* MgZn7S4Se4 [P3m1]: PET-OMat-S (machine-learned potential) shear modulus (Hill average) 27.04 GPa, Young's modulus (Hill average) 70.55 GPa, elastic constant C11 99.18 GPa, elastic constant C12 45.20 GPa, elastic constant C13 34.47 GPa, elastic constant C33 114.8 GPa
* SrRh4Bi12 [Im-3]: r²SCAN+rVV10 states at Fermi level with spin-orbit coupling 0.46 per eV per atom
* HfNi5 [F-43m]: SevenNet-0 (machine-learned potential) volume 12.3 Å³/atom
* Cu2CoGeSe4 [I-4]: DFT (r2SCAN) mean Bader charge (Cu) 0.43 e, mean Bader charge (Co) 0.75 e, mean Bader charge (Ge) 0.95 e, mean Bader charge (Se) -0.64 e
* Re2SbO6 [C2/c], electrons: HSE06 + spin-orbit coupling Seebeck coefficient at 300 K (doping 1e+18 per cm³) -4 μV/K, Seebeck coefficient at 300 K (doping 1e+19 per cm³) -4 μV/K, Seebeck coefficient at 300 K (doping 1e+20 per cm³) -4 μV/K, Seebeck coefficient at 300 K (doping 1e+21 per cm³) -4 μV/K
* RuTa2O7F [Cmmm], evaluated at temperature T = 600 K: DFT (r2SCAN) cubic forces at classical thermal displacements percent of harmonic 18, four phonon percent of heat carrying phonons scattering 14, tunnelling percent of conductivity 13
* WAl12 [Im-3]: DFT (r2SCAN) phonon energy below which half of the resistivity at 77 K lies 19 meV
* ThBrCl3 [Cmcm]: r²SCAN+rVV10 energy above hull 116 meV/atom, cohesive energy 4.67 eV/atom, density 4.23 g/cm³, formation energy with spin-orbit coupling -2.318 eV/atom
* 4H-SiC [P63mc], P_C-B_C pair: hybrid DFT (HSE06) transition level above valence band (+1/0) 0.41 eV, transition level below conduction band (+1/0) 2.73 eV
* BaLaON [Pmc21]: DFT (r2SCAN) field gradient Vzz (Ba) -4.19 ×10²¹ V/m², field gradient's asymmetry (Ba) 0.72, quadrupole coupling size (Ba) 23.9 MHz, highest NQR line (Ba) 12.9 MHz, field gradient Vzz (La) -7.97 ×10²¹ V/m², field gradient's asymmetry (La) 0.99
* HgIn2Te2 [P21/m]: r²SCAN+rVV10 states at the Fermi level per eV per atom of its element (Hg 5d) 0.013, states at the Fermi level per eV per atom of its element (In 5s) 0.26, states at the Fermi level per eV per atom of its element (In 5p) 0.19, states at the Fermi level per eV per atom of its element (Te 5s) 0.023, states at the Fermi level per eV per atom of its element (Te 5p) 0.28
* Ta2Nb2Pt [Cm], +1.2% uniaxial strain parallel to [010]: DFT (PBEsol) lowest optical phonon at the zone centre (negative if imaginary) 103.0 cm⁻¹
* PdSnSe4 [C2/m], holes: HSE06 + spin-orbit coupling highest power factor over relaxation time (300 K) 2.9 ×10¹⁰ W/(m K² s), highest power factor over relaxation time (600 K) 8.0 ×10¹⁰ W/(m K² s), highest power factor over relaxation time (900 K) 13 ×10¹⁰ W/(m K² s)
* MgHg3Se4 [P-43m], Al on Mg's site, in the growth that favours it most: r²SCAN+rVV10 with HSE06 band edges (remark: Its formation energy is below zero at every Fermi level, so either the crystal takes up this defect in bulk, or a competing phase that would limit it isn't listed) formation energy with Fermi level in mid gap -0.57 eV
* BiNiIn2O6 [R3], evaluated at temperature T = 300 K: r²SCAN+U (remark: metallic, and in good metals electrons carry most of the heat; the lattice part leaves out scattering by electrons, so may be too high) lattice thermal conductivity 4.1 W/(m K), isotopically pure lattice thermal conductivity 4.1 W/(m K), lattice thermal conductivity in 100 nm grains 2.4 W/(m K), lattice thermal diffusivity 1.5 mm²/s, isochoric heat capacity 2.71 MJ/(m³ K), heat capacity weighted anharmonic linewidth percent of frequency 4.2
* Heusler Co2FeGe [Fm-3m]: rVV10 spin moment of Co 1.40 μB, spin moment of Fe 2.82 μB; vs experiment: ordered moment = 2.56 μB (for Fe, 5 K, powder neutron diffraction)
* TiNbAuAl [Pmmm]: DFT (r2SCAN) net magnetic moment 0.00 μB/atom
* CsAgGa2Br8 [P-3]: r²SCAN+rVV10 distance to the next valence band 0.00 eV
* α-Bi2SeO5, (010) plane strained biaxially by +4.5%, remaining dimensions unchanged: HSE06+D3(BJ) calculated band gap 4.17 eV
* Ba2RhIrSi2 [P-4m2]: r²SCAN+rVV10 log moment slope with log volume -2.42, hydrostatic bulk modulus 26.6 GPa
* Y3Cu4As4O2 [I4/mmm]: DFT (r2SCAN) electrons per atom (filled shells, Y 4d) 1.6, band centre from the Fermi level (filled shells, Y 4d) -3.84 eV, electrons per atom (filled shells, Cu 3d) 9.7, band centre from the Fermi level (filled shells, Cu 3d) -3.37 eV, electrons per atom (filled shells, As 4s) 1.6, band centre from the Fermi level (filled shells, As 4s) -11.51 eV
* TiNb2C2 [C2/c], (110) facet, slab thickness = 4.4 Å: DFT (PBEsol) surface energy 3.22 J/m2
* RbLiMnTe2 [I-4m2]: r²SCAN+rVV10 volume 30.1 Å³/atom
* C13H10N2O8 [P-1]: r²SCAN+rVV10 shifted to the HSE06 gap refractive index at long wavelengths 1.77, electronic permittivity 3.13, refractive index at 589 nm 1.82, birefringence at long wavelengths 0.308, birefringence at 589 nm 0.351, Abbe number 21
* HfNi12Al3 [P4/mmm]: DFT (r2SCAN) formation energy -0.44 eV/atom
* Na on GaSb(001): DFT (r2SCAN) interface energy -1.29 J/m²
* GaHf3N4 [Pm-3m], (110) surface: r²SCAN+rVV10 surface energy 1.09 J/m2
* MgRh2Al10 [Cmcm]: DFT (r2SCAN) mean Bader basin volume (Mg) 6.7 Å³, mean Bader basin volume (Rh) 36.6 Å³, mean Bader basin volume (Al) 12.6 Å³
* C22H32CoN2O10 [P1]: r²SCAN+rVV10 net magnetic moment 0.04 μB/atom
* NiCN2 [R-3m], -4.5% biaxial strain in the (0001) plane, other dimensions held: DFT (r2SCAN) (remark: doubtful: two programs disagree under PBEsol) largest spin moment on one atom 1.451 μB, energy relative to the unstrained cell 34.08 meV/atom, mean in-plane stress, positive in tension -13.61 GPa
* Ti3AsTe3 [P63/m]: hybrid DFT (HSE06) sizes of the largest moments within atomic spheres (Ti) 0.68 μB
* Ti2O (01-11) [P-3m1]/AlN (11-20) [P63mc] interface, coincidence cell 2: r²SCAN+rVV10 with HSE06 band edges (remark: this method failed a lab check: a barrier's change between two metals on one substrate) electron barrier 2.09 eV, hole barrier 3.55 eV